Computed values

Compound, Space group, System, experiment, Theory, Volume [Å³/atom]
MnTiSb₄, "I422, no. 97", -, -, r²SCAN, 21.8
Cd3S2Se, P3m1, +0.75% biaxial strain in the (0001) plane, -, Stillinger-Weber (force field), 26.0
β-Cu₃Sb, -, -, -, MS2, 14.3
ReCs₃N₃, "C2/m, no. 12", -, -, r²SCAN, 25.3
rock-salt TiC, -, -, volume = 10.13 Å³/atom (diffraction), GGA-PBEsol, 9.9
Pd2AgH2, P63/mmc, -, -, r²SCAN, 10.9
β-brass (CuZn), Pm-3m, at 4 GPa, CuZn (Pm-3m) at ambient pressure: volume = 12.77 Å³/atom (diffraction), r²SCAN, 12.1
wurtzite AlN, P63mc, -1% biaxial strain in the (0001) plane, unstrained AlN (P63mc): volume = 10.43 Å³/atom (diffraction), MEAM (force field), 10.3
NaVH4, P4/nmm, -, -, r²SCAN, 8.6
Bi2UO6, P-3m1, -, -, r²SCAN, 13.9
Cu2AlGaSe4, I-4, -, -, PET-OMAD-S (machine-learned potential), 21.4
Cs6PtS2, Pnma, -, -, r2SCAN+rVV10, 38.6